r2SCAN+rVV10 gives Pb(IO3)2 (Pbcn) a theoretical least direct gap of 3.15 eV.
TASK predicts that ZnSr<sub>2</sub>N<sub>2</sub> (I4/mmm) ((001) biaxial strain, ε = +0.75%) (remark: doubtful) has a hole mass (harmonic mean over directions) of 0.931 m_e.
rev-vdW-DF2 gives a sheet of Mo2S3Se (P21/m) (2 layers) a surface electron affinity of 4.65 eV.
In experiments on YSi2 (P6/mmm), the volume is 17.53 Å³/atom (diffraction). DFT-LDA gives AlB2-type YSi<sub>2</sub> a volume of 18.2 Å³ per atom.
PET-OMat-S (machine-learned potential) gives TaRe2 (P-3m1) (remark: without LO-TO splitting) a top optical phonon of 183 cm⁻¹.
Measurements on TlSbS2 (weissbergite, P-1) find a density of 6.1 g/cm³ (X-ray). optB86b-vdW gives TlSbS<sub>2</sub> (C2/c) a density of 5.94 g/cm³.
DFT-LDA predicts that Ti2NbAu (P42/mmc) has a volume of 16.1 Å³ per atom.
r2SCAN meta-GGA predicts that InMgCa (Pnma) has a share of sunlight that a flat surface absorbs of 38 %, a plasmonic quality −ε1/ε2 at 300 nm of 0.53, a reflectance at 300 nm of 47 % and a transmittance of daylight through a film 10 nm thick of 27 %.
DFT (PBE) predicts that SnSi<sub>2</sub> (P3m1) (remark: doubtful: the gap is so narrow that the bands may be crossed or inverted) has a theoretical smallest direct gap of 0.024 eV.
DFT (PBEsol) gives Al<sub>3</sub>AsSb<sub>2</sub> (P3m1) (uniaxially strained by -3% along [0001]) (remark: doubtful) a hole mass (harmonic mean over directions) of 0.291 m_e.
Experiment gives BaSi2 (orthorhombic BaSi2 type, Pnma) a density of 3.68 g/cm³. r2SCAN+rVV10 gives BaSi<sub>2</sub> (R-3m) a density of 3.85 g/cm³, an energy above competing phases of 234 meV/atom, a cohesive energy of 4.19 eV/atom and a states at Fermi level of 0.42 per eV per atom.
As measured, Yb2Si2O7 (C2/m) has a density of 6010 kg/m³, or 6.01 g/cm³ (293 K). r2SCAN meta-GGA predicts that thortveitite-type Yb<sub>2</sub>Si<sub>2</sub>O<sub>7</sub> has a density of 6.14 g/cm³, an energy above competing phases of -31 meV/atom and a cohesive energy of 6.32 eV/atom.
Measurements on SiO2 (amorphous) find an electron mass of 0.5 m_e (film, tunnelling effective mass, thermally grown thin oxide, Fowler-Nordheim tunnelling). WC gives β-cristobalite SiO2 (I-42d) (-2% uniaxial strain along [001]) a mean electron mass of 0.56 electron masses.
As measured, VC (NaCl-type, Fm-3m) has a cohesive energy of 6.865 eV per atom. As measured, VC (face-centred cubic, Fm-3m) has a density of 5.77 g/cm³. r2SCAN meta-GGA gives VC (P6<sub>3</sub>/mmc) a density of 5.79 g/cm³, an energy above competing phases of 74 meV/atom, a cohesive energy of 6.68 eV/atom and a states at Fermi level of 0.29 per eV per atom.
PBE, from the optical spectrum gives NbSnS<sub>2</sub> (R-3m) (wavelength: 633, thickness: 10) a plasma energy of the free electrons of 4.66 eV.
Measurements on Ta2FeO6 (P42/mnm) find an ordered moment of 4.08 μB (for Fe). r2SCAN+U gives Ta<sub>2</sub>FeO<sub>6</sub> (P4<sub>2</sub>/mnm) a largest atomic moment of 3.49 μB, a magnetisation of 0.45 T and a lead of parallel spins over the best other order of 1 meV per magnetic atom.